tetragonal CaMg6ZnO8 (space group P4/mmm) | DFT-r2SCAN | one-dimensional rms displacement of Ca atoms at 0 K: 0.039 Å | one-dimensional rms displacement of Mg atoms at 0 K: 0.049 Å | one-dimensional rms displacement of Zn atoms at 0 K: 0.041 Å | one-dimensional rms displacement of O atoms at 0 K: 0.054 Å
interface between Hf2Si and ZnO (10-10) | DFT-r2SCAN | areal energy density of the interface: -3.39 J m-2
monoclinic Tl3Mn2CrSe6 (space group C2/m) | DFT-r2SCAN | absolute value of the nuclear quadrupole coupling constant of chromium: 2.22 MHz | maximum chromium nuclear quadrupole resonance (NQR) frequency: 1.11 MHz
monoclinic MnFeCl4 (space group C2/m) | r2SCAN+U+rVV10 | hole eff. mass (2° from a): 2.7 mₑ | hole effective mass along b: 9.9 mₑ
orthorhombic silver aluminum selenide (AgAlSe2) (space group Ibam) | MACE-MPA-0 (machine-learned potential) (remark: doubtful: it relaxed to a cell whose proportions differ from the given one's by over 8%) | E_f: -0.60 eV atom⁻¹
Zn2GeSiN4 (space group P21), C on N's site, site 2a at 0.44 0.87 0.39 | r2SCAN with HSE06 band edges | (+/3+) charge transition level above the VBM: 0.07 eV | (+/3+) charge transition level below the CBM: 4.09 eV | (0/+) charge transition level above the VBM: 0.44 eV | (0/+) charge transition level below the CBM: 3.71 eV | (-/0) charge transition level above the VBM: 1.80 eV | (-/0) charge transition level below the CBM: 2.36 eV
orthorhombic ScNb3C4 (space group Cmmm) | DFT-r2SCAN | Sc 3d orbital occupancy per atom: 1.9 | Nb 4d orbital occupancy per atom: 3.8 | C 2p orbital occupancy per atom: 3.3 | normalized first moment of the occupied C 2p projected density of states about E_F: -3.81 eV
monoclinic ZrTiS4 (space group P2/m) | r2SCAN+rVV10 | root mean square displacement (RMSD) of S along the crystallographic a axis at 298 K: 0.090 Å | u_rms(S) along b at 298 K: 0.083 Å | square root of the c-axis mean-square displacement (MSD) of S at 298 K: 0.093 Å
triclinic AgCuIn2SeSTe2 (space group P1) | optPBE-vdW | average volume per atom: 29.4 Å³/atom
monoclinic YIr6B5 (space group C2/m) | DFT-r2SCAN | bare intraband plasma frequency ħω_p: 3.86 eV | minimum unscreened plasma energy over polarizations: 2.59 eV | energy of the lowest-lying plasmon: 23.41 eV | solar absorptance α_s (opaque): 48 % | daylight transmittance of a 10 nm film: 22 % | width of the hyperbolic frequency range: 0.00 eV
niobium (Nb), (001) surface slab, approx. thickness 14 Å, Ti instead of the outermost Nb | DFT-PBEsol | total magnetic moment per atom: 0.39 μ_B/atom
orthorhombic Ag3TaTe2Se2 (space group Cmm2) | an optimally tuned hybrid (PBE-based, with a spin-orbit correction) | calculated E_g^dir − E_g (optimally tuned hybrid): 0.55 eV
monoclinic KHg2F8 (space group C2/m) | r2SCAN+rVV10 | electron eff. mass (19° off the (100) normal): 12 mₑ | electron effective mass along the b axis: 20 mₑ
delta-Ni2Al3, (0001) slab, top layer Al, then Ni | DFT-r2SCAN | outward displacement of the outermost Al atoms relative to the slab centre: -0.05 Å
orthorhombic Sr2Co2O5 (space group Ima2) | DFT-HSE06 | maximum absolute local magnetic moment on Co (atomic-sphere integration): 3.03 μ_B | maximum absolute local magnetic moment on O (atomic-sphere integration): 0.30 μ_B; vs experiment: ordered moment 3.12 μB (for Co, give or take 0.13, the larger of two, on the octahedral site, at 10 K, by neutron diffraction, on a powder)
NiAl2 (space group P-62m) | AM05 | E_f: -0.44 eV atom⁻¹
HfMoSi (space group Pnma), (210) surface | learned potential, on a structure that it relaxed and DFT didn't | MLIP adsorption energy of O (MLIP-relaxed structure, no DFT relaxation): -2.00 eV
Y6BSe3S2 (space group C2/m) | DFT-r2SCAN | bare intraband plasma frequency ħω_p: 4.02 eV | minimum unscreened plasma energy over polarizations: 3.40 eV | energy of the lowest-lying plasmon: 17.00 eV | solar absorptance α_s (opaque): 59 % | daylight transmittance of a 10 nm film: 63 % | width of the hyperbolic frequency range: 0.00 eV
orthorhombic La2In3Ga (space group Pmm2) | DFT-r2SCAN | absorptive part ε_2 of the interband dielectric function averaged from 800 to 2500 nm: 19
trigonal ScCsSe2O8 (space group P-3m1), with the lattice vectors of ScTlSe2O8 | DFT-r2SCAN | strong-absorption edge at α = 10 × 10⁴ cm⁻¹: 5.535 eV | R(589 nm): 7.570 % | index of refraction at 589 nm: 1.759 | imaginary part of the refractive index at 589 nm: 0.000 | index of refraction at 193 nm: 1.794 | imaginary part of the refractive index at 193 nm: 0.921
orthorhombic C13H11ClCuN3 (space group Cmc2_1) | r2SCAN+rVV10 | compression modulus: 15 GPa
NaCaLuF6 (space group P3) | WC (remark: doubtful) | orientationally averaged effective hole mass (harmonic average): 6.648 mₑ
monoclinic C4H2N2NiO5S (space group P2_1) | DFT-HSE06 | calculated band gap: 3.86 eV
triclinic potassium bicarbonate (KHCO3) (space group P-1) | HSE06+BSE | binding energy of the first direct exciton: 3.644 eV | index of refraction n at a wavelength of 589 nm accounting for electron-hole attraction: 1.605